Task: give the experimental result for Li2Ca (C14, P63/mmc, 12 atoms per cell).
Answer: cell volume V 345.9 Å³

Task: give the experimental result for K2Ta2O3F6 (Pnma, 52 atoms per cell, diffraction).
Answer: cell volume V 826.3 Å³

Q: What cell volume V has been measured for Cr2MgO4 (spinel structure, Fd-3m, Z = 8)?
A: 573.9 Å³.

Q: What cell volume V has been measured for HgBa2CaCu2O6 (Hg-1212, P4/mmm, Z = 1)?
A: 187.7 Å³.

Q: What cell volume V has been measured for Ca4GdB3O10 (Cm, Z = 2, diffraction)?
A: 449.7 Å³.

Task: give the experimental result for Fe (bcc, high-temperature, Im-3m, 2 atoms per cell, above 1394 C).
Answer: cell volume V 25.19 Å³

Task: give the experimental result for Ni3Se4 (C2/m, Z = 2, diffraction).
Answer: cell volume V 235 Å³

Q: What cell volume V has been measured for EuPAu (P63/mmc, Z = 2, diffraction)?
A: 133 Å³.